crystal, space group, system, theory, remark, result, lab value
ordered crystalline IGZO, -, "diffusion of interstitial Sb, net charge +5", HSE06, "In r2SCAN a form with the displaced host atom further from the guest, or the host further rearranged, lies up to 0.8 eV below the lowest compact form; The lowest form's or the saddle's largest moves, in the smaller cell and then in HSE06, add up to over 0.8 Å, so HSE06's value is less sure", E_mig along [0 1 0] 2.08 eV, -
cesium hexafluorozirconate, P-3m1, -, r²SCAN, -, maximum polar-mode LO frequency ωLO 567 1/cm, -
La2AuZnSiGe, P-6m2, 1 + 1 superlattice, r2SCAN+D3(BJ), -, electronic density of states near the Fermi level (within about 0.4 eV) 0.603 states/eV per atom, -
Y4Al4O11, Pm, -, HSE06, -, calculated energy band gap 2.81 eV, -
amorphous Si95Al5 oxynitride with 16% N, -, -, r²SCAN, a learned potential made the glass, static dielectric constant ε0 4.38, -
Na6PdP2, R-3m, -, r²SCAN, -, hull distance 4 meV atom⁻¹; cohesive energy 2.39 eV per atom; D_calc 2.64 g/cm³, -
sodium arsenide, P63/mmc, "point defect Ca_Na, site 4f at 1/3 2/3 0.58, in the growth that favours it most", r2SCAN with HSE06 band edges, further charges may be stable, defect formation energy at the valence band maximum (q = +1) -0.74 eV; defect formation energy at the valence band maximum (q = 0) -0.01 eV, -
2H-VS2, P63/mmc, -, HSE06+D3(BJ), without LO-TO splitting, highest-frequency Γ mode without LO–TO splitting 493 1/cm, "VS2 (P-3m1): highest zone-centre phonon 390 cm⁻¹ (powder, 5 K, far-infrared absorption in a CsI pellet)"
LaCOB, Cm, "point defect V_O, site 2a at 0.17 0 0.08", HSE06, -, transition level ε(2+/+) measured from the VBM 2.93 eV; transition level ε(2+/+) measured down from the CBM 3.12 eV; transition level ε(+/0) measured from the VBM 4.56 eV; transition level ε(+/0) measured down from the CBM 1.50 eV; transition level ε(0/-) measured from the VBM 5.55 eV; transition level ε(0/-) measured down from the CBM 0.51 eV, -
Ga2Al2As2O9, Pbam, -, r2SCAN with spin–orbit coupling, -, spin-splitting energy ΔE (VB) 0.00 meV; valence-band spin-splitting strength αv 0.00 eV Å; CB spin splitting 0.00 meV; conduction-band spin-splitting coefficient α 0.00 eV Å, -
AgCuIn2Sn2S8, Imm2, -, r2SCAN with spin–orbit coupling, "The undoped crystal's own electrons and holes change the coefficient by 10 μV/K or more up to 10¹⁸ per cm³ at 600 K and up to 10¹⁹ at 900 K, and the second set's often at heavier doping and lower temperature too. Those values, of which some even have their sign reversed, hang on the gap, and on giving electrons and holes the same relaxation time. r2SCAN usually makes a gap too narrow. HSE06 gives these bands a gap of 1.38 eV", "σ/τ (undoped, 600 K) 0.0082 ×10¹⁸ per Ω m s; σ/τ (undoped, 900 K) 0.15 ×10¹⁸ per Ω m s", -
PbFCl-type CaHBr(001) deposited on perovskite GdGaO3(001), -, -, r2SCAN+rVV10 with HSE06 band edges, 4f levels left out, valence band step from the substrate to the film -0.40 eV; conduction band step from the substrate to the film -1.07 eV, -
Rb2UBr4F2, C2/m, -, r2SCAN+U, -, size of the spin moment per uranium atom with spin-orbit interaction included 1.50 Bohr magnetons; total spin magnetization with SOC 1.90 μB per formula unit, -
C6H2PO2F5, P21, -, r2SCAN+rVV10, -, electron occupation of the 2p subshell per carbon atom 2.4; centroid of the occupied C 2p PDOS (E_VBM = 0) -5.65 eV; electron occupation of the 1s subshell per hydrogen atom 0.7; centroid of the occupied H 1s PDOS (E_VBM = 0) -5.82 eV; electron occupation of the 3p subshell per phosphorus atom 1.8; centroid of the occupied P 3p PDOS (E_VBM = 0) -5.79 eV, -
YAg3Cl6, R-3, -, r²SCAN, -, self-trapped hole level depth 1.63 eV; self-trapping energy EST of a hole 0.703 eV, -
CrMn2Co, P4/mmm, -, r²SCAN, -, Js 1.16 T; spin polarization at the Fermi level 87 %, -
In2Ga2TeS5, Cm, -, rVV10, -, formation energy per atom -0.64 eV per atom, -
LaVO4, P21/c, -, r²SCAN, -, zz component of the La electric-field-gradient tensor in its principal axis system 12.7 ×10²¹ V/m²; asymmetry parameter η of the La EFG tensor 0.42; magnitude of the La quadrupole coupling constant 63.0 MHz; frequency of the uppermost La NQR line 13.3 MHz; zz component of the V electric-field-gradient tensor in its principal axis system -4.30 ×10²¹ V/m²; asymmetry parameter η of the V EFG tensor 0.65, -
Ca2NiPdIn4, Amm2, -, PBEsol, -, lowest zone-center optical phonon frequency (negative if imaginary) 73.24 1/cm, -
Cmcm Fe3Al2Si4(010) on Cmcm NiB(110), -, -, r2SCAN+rVV10, -, work of separation 3.16 J m-2; shortest nearest-neighbor distance across the interface 2.17 angstrom; interfacial contact potential -1.01 eV, -
vanadium oxyphosphate, P4/nmm, -, r²SCAN, -, D_calc 3.26 g/cm³; decomposition energy (negative if stable) 17 meV atom⁻¹; cohesive energy 5.60 eV per atom, -
titanium aluminide, Pmma, -, r²SCAN, -, maximum local magnetic moment 0.59 Bohr magnetons; Js 0.00 T; unsigned degree of spin polarisation at EF 0.00 %; energy gain of the FM state over the most stable alternative spin configuration -22 meV per magnetic atom, -
In4GaBP6, C222, -, HSE06, doubtful: it includes the strain energy of another functional's geometry, formation energy per atom -0.22 eV per atom, -
Zr5CP3, P63/mcm, -, r²SCAN, -, DOS at the Fermi level 0.54 per eV per atom, -
HfCuIn, P63mc, -, optB88-vdW, without LO-TO splitting, highest-frequency Γ mode without LO–TO splitting 219 1/cm, -
BaZn2O3, Immm, -, HSE06, -, calculated minimum vertical gap between the valence and conduction bands 3.72 eV; calculated SOC-corrected band gap 3.16 eV, -
CoPtPdNi, I-4m2, "(100) surface, 3.8 Å film", SOGGA, -, E_vac − EF 5.07 eV, -
Li6O(PO4)Cl, F-43m, -, r²SCAN, -, calculated energy band gap 6.31 eV, -
Cs2Au3, Immm, (103) slab, r2SCAN+rVV10, perhaps lowered by a distortion, surface energy σ 0.40 J m-2, -
Ca5Se4S, Immm, at 600 K, r2SCAN+rVV10, -, median MFP of heat-carrying phonons 22 nm; median phonon group velocity (heat-carrying modes) 2.7 km/s; median relaxation time τ of the heat carriers 8.2 ps, -
Ga7Te10, R32, "point defect Sb_Te (site 1 of 5), 1 in 20", PET-MAD-S 1.6 (machine-learned potential), -, energy of substitution 1.03 eV, -
Ca3Au8Si3, C2/m, -, r²SCAN, -, formation energy per atom -0.54 eV per atom, -